Computed values

C$_{13}$H$_{12}$N$_{4}$O (P$\bar{1}$) by r²SCAN with spin–orbit coupling => E$_{g}$ (r2SCAN+SOC) 2.76 eV
Ni$_{5}$Si$_{2}$P$_{3}$ (Pbca) by DFT-r2SCAN => CIELAB lightness 78, a* coordinate in CIELAB color space 0.00, CIELAB b* 4, chroma C* 4
CuInSe2 (P-4m2) by DFT-PBEsol => volume per atom 24.1 Å^3/atom; vs experiment: CuInSe2 (I-42d): volume 24.29 Å³/atom (diffraction)
La$_{8}$CoCu$_{2}$ (C2/m) by DFT-r2SCAN => saturation magnetic polarisation J$_{s}$ 0.038 T, spin polarization P at the Fermi energy 10 %